When AgGaSiTe₄ (I4̄, No. 82) is calculated with r2SCAN, the ρ_calc is 5.47 g/cm^3, the energy relative to competing phases is -6 meV/atom and the cohesive energy per atom is 3.02 eV atom⁻¹. We ran r²SCAN+rVV10 on the lithium vanadium nitride LiVN₂ (Fdd2, No. 43) and found that its calculated electronic band gap is 0.8 eV. When HfZrO2Se2 (R3m) is calculated with HSE06, the calculated smallest direct gap is 2.49 eV. When the copper scandium sulfide CuScS₂ (I4̄2d, No. 122) is calculated with r²SCANh, the calculated electronic band gap is 2.0 eV. Measurements on CuScS2 (P3m1) find a band gap of 2.05 eV (powder, diffuse reflection spectroscopy).